Calculated properties

## Mg8B5N10I (Imma)
r2SCAN results
rms displacement at 298 K (Mg, a): 0.096 Å
rms displacement at 298 K (Mg, b): 0.092 Å
rms displacement at 298 K (Mg, c): 0.090 Å
rms displacement at 298 K (B, a): 0.083 Å
rms displacement at 298 K (B, b): 0.094 Å
rms displacement at 298 K (B, c): 0.092 Å

## Y2IrGa8 (P4/mmm)
r2SCAN results
colour CIELAB (L*): 82
colour CIELAB (a*): 2
colour CIELAB (b*): -1
colour CIELAB (C*): 2

## Cu3Ag2Ga8 (P2/m)
r2SCAN results
volume: 16.5 Å³/atom

## La2Lu2Ge2O (I4/mmm)
SevenNet-0 (machine-learned potential) results
shear modulus (Hill average): 22.86 GPa
Young's modulus (Hill average): 62.24 GPa
elastic constant C11: 151.3 GPa
elastic constant C12: 77.36 GPa
elastic constant C13: 49.58 GPa
elastic constant C33: 75.94 GPa

## ZnAs2 (P21/c), nickel replacing zinc (site 1 of 2), 1 in every 8 substituted
HSE06 results
remark: doubtful: the moment doesn't fit the electron count, so bands are partly filled on this k-mesh
calculated widest gap near the Fermi level: 0.372 eV
calculated gap between filled and empty levels: 0.000 eV
net spin moment of the cell: 0.750 μB
largest spin moment on one atom: 0.731 μB
observed: undoped ZnAs2 (P21/c): band gap = 1.05 eV (a direct gap, at an unstated temperature, from exciton absorption spectra)

## Y4P3Se (I4/mmm)
r2SCAN results
bulk modulus: 90 GPa

## AgHg2InTe4 (I-42m)
r2SCAN+rVV10 results
volume: 34.1 Å³/atom

## CuSbF6 (R-3)
r2SCAN results
calculated band gap with spin-orbit coupling: 0.00 eV

## Nb3V2Cr (Cmmm), +3.6% (001) biaxial strain, out-of-plane dimension fixed
r2SCAN results
lowest optical phonon at the zone centre (negative if imaginary): 110.4 cm⁻¹

## YTi2Pd9 (P4/mmm)
r2SCAN results
states at the Fermi level: 0.14 per eV per atom

## Ga4Sb3As (P-43m), oxygen replacing antimony, growth conditions giving the lowest defect formation energy
r2SCAN+rVV10 with HSE06 band edges results
formation energy with Fermi level in mid gap: 2.60 eV

## ZnV2O4 (R3m), FM ordering
vdW-DF2 results
remark: doubtful: it includes the strain energy of another functional's geometry
energy of formation: -2.34 eV/atom